Simulation summary

InGaN2 (R3m) (-1.5% uniaxial strain along [0001]) was studied in PBEsol, where its transverse acoustic velocity v_T in polycrystalline form equals 3.222 km/s and its Debye temperature derived from elastic moduli equals 453.4 K. Hf4C3N (Pm-3m) was studied in PBEsol, where its transverse acoustic velocity v_T in polycrystalline form equals 3.957 km/s and its Debye temperature derived from elastic moduli equals 567.8 K. Within PBEsol, indium(I) iodide (Cmcm) is found to have a transverse acoustic velocity v_T in polycrystalline form of 1.384 km/s and a Debye temperature derived from elastic moduli of 140.8 K. ordered Ga0.25Al0.75N (P-4m2) (+3% axial strain in the [001] direction) was studied in PBEsol, where its transverse acoustic velocity v_T in polycrystalline form equals 5.352 km/s and its Debye temperature derived from elastic moduli equals 800.4 K. Within PBEsol, ordered Cs0.25K0.75F (Pm-3m) is found to have a transverse acoustic velocity v_T in polycrystalline form of 2.162 km/s and a Debye temperature derived from elastic moduli of 259.3 K. Ta2AlB6 (R-3m) was studied in PBEsol, where its transverse acoustic velocity v_T in polycrystalline form equals 4.289 km/s and its Debye temperature derived from elastic moduli equals 684.2 K. When unstrained GeTe (rhombohedral, R3m) is measured, the transverse speed of sound is 1.959 km/s (ceramic, 300 K, ultrasonic flaw detector) and the Debye temperature is 215.3 K (ceramic, 300 K, from elastic constants, derived from ultrasonic sound velocities). α-germanium telluride (R3m) (biaxial ε_∥ = +1.2%, (0001) plane) was studied in PBEsol, where its transverse acoustic velocity v_T in polycrystalline form equals 2.145 km/s and its Debye temperature derived from elastic moduli equals 236.9 K. Experiment gives GeO2 (amorphous) a transverse speed of sound of 2.21 km/s (290 K). Experiment gives GeO2 (tetragonal, P42/mnm) a Debye temperature of 870 K. germanium dioxide (I4_1/amd) was studied in PBEsol, where its transverse acoustic velocity v_T in polycrystalline form equals 4.024 km/s and its Debye temperature derived from elastic moduli equals 610.1 K. CuAl3 (Cmmm) was studied in PBEsol, where its transverse acoustic velocity v_T in polycrystalline form equals 3.274 km/s and its Debye temperature derived from elastic moduli equals 444.7 K. Within PET-OMAD-S (machine-learned potential), BaSr3N2Br2 (Pm) is found to have a transverse acoustic velocity v_T in polycrystalline form of 2.290 km/s and a Debye temperature derived from elastic moduli of 259.3 K. Within PBEsol, SrGaSnH (P3m1) (+4.5% axial strain in the [0001] direction) is found to have a transverse acoustic velocity v_T in polycrystalline form of 2.398 km/s and a Debye temperature derived from elastic moduli of 281.3 K. Within PBEsol, Si2CSn (Fmm2) (-1% uniaxial strain along [001]) is found to have a transverse acoustic velocity v_T in polycrystalline form of 3.516 km/s and a Debye temperature derived from elastic moduli of 441.5 K. Y4SbP3 (Pm-3m) was studied in PBEsol, where its transverse acoustic velocity v_T in polycrystalline form equals 3.288 km/s and its Debye temperature derived from elastic moduli equals 377.4 K. Ba4S3O (Pm-3m) was studied in PBEsol, where its transverse acoustic velocity v_T in polycrystalline form equals 2.450 km/s and its Debye temperature derived from elastic moduli equals 262.5 K. ordered Cs0.25K0.75Cl (Pm-3m) was studied in PBE, where its transverse acoustic velocity v_T in polycrystalline form equals 1.882 km/s and its Debye temperature derived from elastic moduli equals 189.3 K. FeSeS (Pmn21) was studied in PBEsol, where its transverse acoustic velocity v_T in polycrystalline form equals 4.278 km/s and its Debye temperature derived from elastic moduli equals 577.1 K. Ca4S3O (Pm-3m) was studied in PBEsol, where its transverse acoustic velocity v_T in polycrystalline form equals 4.110 km/s and its Debye temperature derived from elastic moduli equals 494.7 K. CaPb3S4 (Pm-3m) was studied in PET-OMAD-S (machine-learned potential), where its transverse acoustic velocity v_T in polycrystalline form equals 2.069 km/s and its Debye temperature derived from elastic moduli equals 234.6 K. BeZn3Se4 (P-43m) was studied in PET-OMAD-S (machine-learned potential), where its transverse acoustic velocity v_T in polycrystalline form equals 2.546 km/s and its Debye temperature derived from elastic moduli equals 306.6 K. ordered Ge0.25Si0.75 (P3m1) (biaxial ε_∥ = -1%, (0001) plane) was studied in PBEsol, where its transverse acoustic velocity v_T in polycrystalline form equals 4.307 km/s and its Debye temperature derived from elastic moduli equals 521.5 K. Within PBEsol, Ga2AlP3 (P3m1) is found to have a transverse acoustic velocity v_T in polycrystalline form of 3.768 km/s and a Debye temperature derived from elastic moduli of 457.3 K. Within SevenNet-l3i5 (machine-learned potential), Y3GaO6 (R3) is found to have a transverse acoustic velocity v_T in polycrystalline form of 3.261 km/s and a Debye temperature derived from elastic moduli of 456.3 K. MgPb3S4 (Pm-3m) was studied in PBEsol, where its transverse acoustic velocity v_T in polycrystalline form equals 2.274 km/s and its Debye temperature derived from elastic moduli equals 260.7 K. ordered CuI0.75Br0.25 (P-43m) was studied in PET-OMAD-S (machine-learned potential), where its transverse acoustic velocity v_T in polycrystalline form equals 1.616 km/s and its Debye temperature derived from elastic moduli equals 184.7 K. Within PBEsol, Zn2SSe (P-4m2) (-3% biaxial strain in the (001) plane) is found to have a transverse acoustic velocity v_T in polycrystalline form of 2.474 km/s and a Debye temperature derived from elastic moduli of 303.6 K. Within PBEsol, ordered Sr1.5Ca0.5ZnN2 (Amm2) is found to have a transverse acoustic velocity v_T in polycrystalline form of 2.925 km/s and a Debye temperature derived from elastic moduli of 370.4 K. Within r2SCAN, W2PtNi (Pmmm) is found to have a transverse acoustic velocity v_T in polycrystalline form of 2.309 km/s and a Debye temperature derived from elastic moduli of 318.6 K. Within PBEsol, Cs2SnBr5Cl (I4mm) is found to have a transverse acoustic velocity v_T in polycrystalline form of 1.189 km/s and a Debye temperature derived from elastic moduli of 120.9 K. Within PET-OMAD-S (machine-learned potential), ordered AlAs0.5P0.5 (P-4m2) is found to have a transverse acoustic velocity v_T in polycrystalline form of 3.545 km/s and a Debye temperature derived from elastic moduli of 422.2 K. As measured, Al (Fm-3m) has a transverse speed of sound of 3.1 km/s (torsion wave in bar) and a Debye temperature of 428 K (referred to 0 K). Within PBEsol, Al (Fm-3m) is found to have a transverse acoustic velocity v_T in polycrystalline form of 3.355 km/s and a Debye temperature derived from elastic moduli of 443.1 K. Within PET-OMAD-S (machine-learned potential), PdAuCu6 (Fm-3m) is found to have a transverse acoustic velocity v_T in polycrystalline form of 2.208 km/s and a Debye temperature derived from elastic moduli of 318.5 K. Within MACE-MPA-0 (machine-learned potential), ordered Cs2Na0.5Li1.5SiO4 (P1) is found to have a transverse acoustic velocity v_T in polycrystalline form of 1.973 km/s and a Debye temperature derived from elastic moduli of 252.8 K.